DFT results

HSE06 + spin-orbit coupling gives n-type conduction in Y4Te2SeS4 [C2/m] a Seebeck coefficient at room temperature and a carrier concentration of 1e+18 cm⁻³ of -579 uV/K, a Seebeck coefficient at room temperature and a carrier concentration of 1e+19 cm⁻³ of -386 uV/K, a Seebeck coefficient at room temperature and a carrier concentration of 1e+20 cm⁻³ of -219 uV/K and a Seebeck coefficient at room temperature and a carrier concentration of 1e+21 cm⁻³ of -72 uV/K.
DFT-HSE06 gives tetrataenite (NiFe) (+2.4% shear strain between [001] and [100]) (remark: doubtful: it relaxed to a cell whose proportions differ from the given one's by over 8%) a density of electronic states g(E) within roughly 0.2 eV on either side of the Fermi level of 0.272 states/eV per atom, a spin polarisation of the electronic states near the Fermi level of -21.50 %, a highest spin moment of any atom of 3.425 μB, a strain-induced change in total energy of 1.706 meV atom⁻¹ and a shear stress of 1.965 GPa. Experimentally, unstrained NiFe (alloy, Fm-3m) has an ordered moment of 2.6 μB (for Fe, neutron diffuse scattering).
DFT-r2SCAN gives CaYAu3 [Cmcm] a bare Drude plasma energy of 4.18 eV, an unscreened plasma energy (minimum over polarisation directions) of 3.74 eV, an energy of the lowest-lying plasmon of 11.37 eV, a −ε′/ε″ (633 nm) of 0.63, a solar absorptance αs (opaque) of 38 % and a daylight transmission at 10 nm thickness of 42 %.
DFT-r2SCAN gives NdCoAsO [P4/nmm] a mean atoms-in-molecules (AIM) basin volume for Nd of 17.4 Å^3, a mean atoms-in-molecules (AIM) basin volume for Co of 13.2 Å^3, a mean atoms-in-molecules (AIM) basin volume for As of 22.6 Å^3 and a mean atoms-in-molecules (AIM) basin volume for O of 13.1 Å^3.
r2SCANh predicts that Zn7CrTa16O48 [Cmmm] (remark: the magnetic order is undecided) has a magnetization M of 0.06 μB per atom.
r2SCAN+rVV10 gives La3MgN [Pm-3m] an enthalpy of formation of -0.73 eV per atom.
r2SCAN+rVV10 gives C6H12N2O2S [P-1] a C45 of 0.0 GPa, a C46 of -0.7 GPa and a C56 of -0.6 GPa.
r2SCAN on a learned potential's paths gives migration of the B vacancy in beta-iron monoboride (path: the easiest) an activation energy for migration of 0.73 eV.